Simulation summary

crystal	symmetry	case	method	average volume per atom [A^3/atom]	measured
AlGaNb2O8	Cm	-	MACE-MPA-0 (machine-learned potential)	12.7	-
AsBiCs2Ga2O	Cm, No. 8	-	SevenNet-l3i5 (machine-learned potential)	31.6	-
ScSn2SbS6	Pc	-	HSE06+D3	22.2	-
HfIr4TiZn2	I4mm, No. 107	-	r²SCAN	14.8	-
WMnCo2	P3m1	-	r²SCAN	12.4	-
Cs2CuKSiTe4	P2_12_12_1, No. 19	spin polarisation off	HSE06	38.8	-
KB3O5	P21/c	-	BLYP	13.0	-
C28H20N2	P-1, No. 2	-	r²SCAN+rVV10	9.4	-
Mg4RuY9	P6_3/mmc, No. 194	-	r²SCAN	28.6	-
N4TiV2Zr	P3m1, No. 156	-	HSE06	11.3	-
GeO3Sr	P2_1/c, No. 14	-	r²SCAN	14.8	GeO3Sr (C2/c): volume = 15.91 Å³/atom (293 K, diffraction)
O12Sc6W	R-3, No. 148	uniaxial strain ε = +2% along [1-100]	PBEsol	11.3	unstrained O12Sc6W (R-3): volume = 11.64 Å³/atom (diffraction)